r2SCAN+rVV10 predicts that GaHgTlCl<sub>4</sub> (C2/m, No. 12) has a mean atomic volume of 33.8 A^3/atom.
PBEsol predicts that Mo<sub>2</sub>W<sub>4</sub>O<sub>15</sub>F<sub>3</sub> (P-3m1, No. 164) has a mean atomic volume of 14.2 A^3/atom.
r2SCAN+rVV10 predicts that La<sub>6</sub>SbAs<sub>3</sub>P<sub>2</sub> (C2/m, No. 12) has a mean atomic volume of 29.7 A^3/atom.
r2SCAN gives Au<sub>10</sub>Cu<sub>2</sub>Ca (Fmmm, No. 69) a mean atomic volume of 18.0 A^3/atom.
r2SCAN+rVV10 predicts that CaTlGeBr<sub>5</sub> (C2/c, No. 15) has a mean atomic volume of 34.2 A^3/atom.
r2SCAN gives La<sub>4</sub>GeS<sub>2</sub> (Cmcm, No. 63) a mean atomic volume of 29.0 A^3/atom.
r2SCAN gives CoIrRuNb (Pmmm, No. 47) (1.5 GPa) a mean atomic volume of 13.7 A^3/atom.
r2SCAN gives Cm<sub>5</sub>O<sub>4</sub>(SeO<sub>3</sub>)<sub>2</sub>Cl<sub>3</sub> (C2/m, No. 12) a mean atomic volume of 17.4 A^3/atom.
r2SCAN predicts that Cu<sub>4</sub>NaP<sub>3</sub> (R-3m, No. 166) has a mean atomic volume of 15.9 A^3/atom.
PBEsol gives LaCa<sub>2</sub>N<sub>2</sub> (R-3m, No. 166) a mean atomic volume of 21.6 A^3/atom.
r2SCAN+U gives tapiolite-(Mn) (Ta<sub>2</sub>MnO<sub>6</sub>) a mean atomic volume of 11.8 A^3/atom. When Ta2MnO6 (Pbcn) is measured, the volume is 11.71 Å³/atom (diffraction).
r2SCAN gives Ta12NiRh3 (Fm-3) a mean atomic volume of 16.8 A^3/atom.
r2SCAN predicts that Ag<sub>2</sub>Ba<sub>8</sub>P (C2/m, No. 12) has a mean atomic volume of 52.0 A^3/atom.
r2SCAN gives ScFe2Sn (I4/mmm) a mean atomic volume of 16.1 A^3/atom.
r2SCAN+rVV10 gives Mg<sub>2</sub>CaCs<sub>3</sub>Br<sub>9</sub> (P-3m1, No. 164) a mean atomic volume of 32.3 A^3/atom.
r2SCAN predicts that MgRh2Ge (P4/mmm) has a mean atomic volume of 13.9 A^3/atom.
MACE-MPA-0 (machine-learned potential) gives Sb<sub>2</sub>S<sub>5</sub> (C2/c, No. 15) a mean atomic volume of 27.1 A^3/atom.
r2SCAN+U gives Ce<sub>4</sub>CBr<sub>4</sub>Cl (C2/m, No. 12) a mean atomic volume of 29.0 A^3/atom.
PET-OMat-S (machine-learned potential) predicts that Pb<sub>3</sub>Pt<sub>4</sub>Ti<sub>4</sub>Si (Pmm2, No. 25) has a mean atomic volume of 20.1 A^3/atom.
PBEsol predicts that ZnPtCa<sub>2</sub> (Amm2, No. 38) has a mean atomic volume of 23.6 A^3/atom.
r2SCAN predicts that RuLaCa<sub>2</sub>O<sub>6</sub> (Pc, No. 7) has a mean atomic volume of 13.2 A^3/atom.
r2SCAN gives CrCo2Ir2ZnGa2 (P4mm) a mean atomic volume of 12.6 A^3/atom.
TM gives Au<sub>4</sub>PdSc (C2/m, No. 12) a mean atomic volume of 16.9 A^3/atom.
r2SCAN gives Ni<sub>5</sub>ScB<sub>2</sub> (Immm, No. 71) a mean atomic volume of 10.4 A^3/atom.
HISS predicts that Cu2ZnPbSe4 (I-4) (at 2 GPa) has a mean atomic volume of 23.0 A^3/atom.
HSEsol gives Zn15SnSi16As16P16 (C2) a mean atomic volume of 20.0 A^3/atom.
r2SCAN+rVV10 gives Cs<sub>2</sub>SbBr<sub>6</sub>Cl (Fm-3m, No. 225) a mean atomic volume of 36.0 A^3/atom.
r2SCAN+rVV10 gives triclinic C15H8BrNS2 (No. 2) a mean atomic volume of 11.7 A^3/atom.
PBEsol predicts that MnCrSc (Amm2, No. 38) has a mean atomic volume of 13.8 A^3/atom.
r2SCAN+rVV10 predicts that BiScTe3 (R3m) has a mean atomic volume of 32.8 A^3/atom.
r2SCAN gives Ni<sub>4</sub>Sb (I4/m, No. 87) a mean atomic volume of 12.1 A^3/atom.
r2SCAN predicts that LaF<sub>3</sub> (P6<sub>3</sub>/mmc, No. 194) has a mean atomic volume of 13.8 A^3/atom. Measurements on LaF3 (P63/mmc) find a volume of 13.70 Å³/atom (diffraction).